First-principles data

According to r2SCAN with HSE06 band edges, substitutional Li on the Mg site in orthoenstatite magnesium metasilicate (8c (0.14, 0.12, 0.51)) (remark: further charges may be stable) has an ε(0/-) − Ev of 2.06 eV and an Ec − ε(0/-) of 4.71 eV.

According to r2SCAN and HSE06, Gd2GeO5 in P21/c has a band center of the strongest IR absorption of 293 cm⁻¹, an intensity of the strongest infrared line of 729 km/mol, an infrared intensity sum of 5859 km/mol and a maximum polar-mode LO frequency ωLO of 862 cm⁻¹.

According to r2SCAN+U, Y2NiAlO6 in No. 14 has a B/G of 2.02, a longitudinal acoustic velocity of 7.42 km/s, a speed of sound (transverse waves) of 4.05 km/s, a Debye velocity of 4.52 km/s, a Debye characteristic temperature of 615 K and a minimum lattice contribution to the thermal conductivity of 1.8 W m⁻¹ K⁻¹.

At the DFT (r2SCAN) level, IrCu2Ga8 in No. 12 shows an electronic density of states N(EF) with SO coupling of 0.29 per eV per atom.

According to r2SCAN+rVV10, Li2AgPuCl8 in No. 2 has an electron effective mass mn* (density of states) of 7.6 m_e, a Nc at 300 K of 5.3e+20 cm^-3, a separation between the lowest conduction band and the next one of the same spin of 0.21 eV, a hole eff. mass of 2.5 m_e, an effective hole mass for density of states calculations of 4.9 m_e and a 300 K effective density of valence-band states NV of 2.7e+20 cm^-3.

At the r2SCAN+rVV10 level, C13H16AgBrN2 in No. 2 shows a computed energy gap of 3.54 eV.

According to r2SCAN+rVV10, a cubic Laves phase ScNi2 (111)/C15 PrPt2 (111) stack has a work of separation W_sep of 3.61 J/m2, a shortest interatomic distance across the interface of 2.67 angstrom and a contact potential of -0.265 eV.

At the r2SCAN+rVV10 level, Ti2VSiP5 in C2/m shows a crystal density of 4.07 g/cc, a cohesive energy of 4.73 eV atom⁻¹ and a DOS at EF of 0.384 per eV per atom.

At the r2SCAN+rVV10 level, La6Bi3Te2Se in No. 12 shows a mean Bader charge on lanthanum atoms of 1.53 e, a mean Bader charge on bismuth atoms of -1.62 e, a mean Bader charge on tellurium atoms of -1.42 e and a mean Bader charge on selenium atoms of -1.51 e.

According to r2SCAN+rVV10, MgIn2Te4 (magnesium indium telluride) in No. 82 has a nearest-neighbour bond length d(In–Te) of 2.80 angstrom and a nearest-neighbour bond length d(Mg–Te) of 2.80 angstrom.

At the hybrid DFT (HSE06) level, the (110) surface plane of skutterudite iridium triphosphide (2 P termination above Ir2P2, from the bulk band edges) shows an E_vac − E_VBM of 4.81 eV.

At the hybrid DFT (HSE06) level, Sr2ZnPtO6 in No. 148 shows a computed energy gap of 0.57 eV.

At the HSE06 + SOC level, the In0.125Al0.25Ga0.625Sb–AlSb heterointerface on InP0.5625Sb0.4375(001) shows an electron barrier from In0.125Al0.25Ga0.625Sb into AlSb of 0.392 eV, a hole barrier from In0.125Al0.25Ga0.625Sb into AlSb of 0.369 eV, a computed band gap Eg of In0.125Al0.25Ga0.625Sb of 0.781 eV and a computed band gap Eg of AlSb of 1.541 eV.

According to DFT (r2SCAN), Fe2Pd8Au in No. 71 has a formation energy of -0.08 eV atom⁻¹.

At the r2SCAN+rVV10 level, an orthorhombic YCuS2 (100)/tetragonal HgCdTe2 (001) [zincblende (100)] stack shows a work of separation W_sep of 0.27 J/m2, a shortest interatomic distance across the interface of 2.85 angstrom and an interface dipole Δ of -0.06 eV.

According to r2SCAN with HSE06 band edges, Mg on Y's site in scheelite-type YVO4 in I41/a (remark: further charges may be stable) has a zero-phonon transition energy for electron capture by the q = 0 defect of 3.65 eV, a structural relaxation energy after a defect of charge 0 captures an electron of 0.97 eV, an average phonon energy for electron capture in charge state 0 of 70 meV, a lower limit of the Huang-Rhys parameter for electron capture at q = 0 of 13.8, a classical energy barrier to non-radiative electron capture by the defect in charge state 0 of 1.85 eV and a photoluminescence peak energy for radiative recombination of a conduction-band electron with the defect in charge state 0 of 2.68 eV.

According to r2SCAN+rVV10 with HSE06 band edges, substitutional C on the As site in CdSnAsP in No. 24 (at the chemical potential limit most favorable to the defect) has a formation energy (EF = Eg/2) of 2.78 eV.

According to DFT (r2SCAN), CsNO3 in Pmmn has a CBM effective mass of 3.20 m_e.

According to r2SCAN+rVV10, CsCaSb in No. 129 has an elastic stiffness C11 of 39.7 GPa, an elastic stiffness C12 of 6.8 GPa, an elastic stiffness C13 of 13.6 GPa, an elastic stiffness C33 of 30.9 GPa, an elastic stiffness C44 of 4.8 GPa and an elastic stiffness C66 of 17.2 GPa.

At the r2SCAN+U level, FeP3O9 in Cc shows a volume per atom of 12.3 Å³/atom. Experimentally, FeP3O9 (Cc) has a volume of 12.08 Å³/atom (diffraction).

According to DFT (r2SCAN), BaSr3Ag in No. 221 has a volume-specific absorption cross-section σ_abs/V of a small sphere in H₂O (400–700 nm) of 55 μm²/μm³ and a volume-specific absorption cross-section σ_abs/V of a small sphere in H₂O (700–1350 nm) of 9.6 μm²/μm³.

According to DFT (r2SCAN), Ho3GaO6 in No. 36 (600 K) has an a-axis κph within one 100 nm crystallite of 2.2 W m⁻¹ K⁻¹, a lattice thermal conductivity along the b axis within a single 100 nm grain of 2.0 W m⁻¹ K⁻¹ and a lattice thermal conductivity κL of an individual 100 nm crystallite along the c axis of 2.8 W m⁻¹ K⁻¹.

At the r2SCAN with the coupling to phonons level, CoBe4Si in No. 216 (spin-orbit: if heavy) shows a Sommerfeld coefficient γ (r2SCAN, SOC-corrected where applicable) of 4.95 mJ/(mol K²).

According to DFT (r2SCAN), Ba3CrO6 in Cmc21 has a mean longitudinal optical phonon energy of 35 meV.

According to mBJ, KTlO in C2/m has a direction-averaged hole mass mh (harmonic mean) of 1.578 m_e.

According to r2SCAN-L, LaAg2GeSi in No. 107 (ε_biax = +1.2% in the (001) plane) has a volume per atom of 20.8 Å³/atom.

At the r2SCAN+rVV10 shifted to the HSE06 gap level, TlSr2LaS4 in No. 10 shows a refractive index n (λ → ∞) of 2.36, an optical dielectric constant of 5.59, a refractive index at a wavelength of 589 nm of 2.52, a long-wavelength birefringence of 0.058, a birefringence at a wavelength of 589 nm of 0.074 and an energy at which direct absorption first reaches 1 per micrometre of 2.90 eV.

At the DFT (r2SCAN) level, YFe4In in F-43m shows an interband part of Im ε(ω) at a photon energy of 0.5 eV of 138, an interband part of Im ε(ω) at a photon energy of 0.75 eV of 81, an interband part of Im ε(ω) at a photon energy of 1 eV of 38, an interband part of Im ε(ω) at a photon energy of 1.25 eV of 17, an interband part of Im ε(ω) at a photon energy of 1.5 eV of 19 and an interband part of Im ε(ω) at a photon energy of 2 eV of 23.

At the DFT-PBEsol level, neutral interstitial Cu in Gd3AlO6 in No. 36 (40-atom supercell) shows a cell spin magnetic moment of 83 Bohr magnetons and a highest spin magnetic moment among all atomic sites of 6.847 Bohr magnetons.

According to DFT (r2SCAN), matlockite-type terbium oxychloride has a main Raman peak position of 526 cm⁻¹ and a directionally averaged high-frequency permittivity of 4.04.

According to r2SCAN+rVV10, SrBi5O9 in P1 has a Sr 4d partial density of states at the Fermi level per eV per Sr atom of 0.007, a Bi 6s partial density of states at the Fermi level per eV per Bi atom of 0.034, a Bi 6p partial density of states at the Fermi level per eV per Bi atom of 0.014 and an O 2p partial density of states at the Fermi level per eV per O atom of 0.046.

At the DFT (LDA) level, GaAlIn2N4 in No. 7 (remark: doubtful: it includes the strain energy of another functional's geometry) shows a formation energy of -0.73 eV atom⁻¹.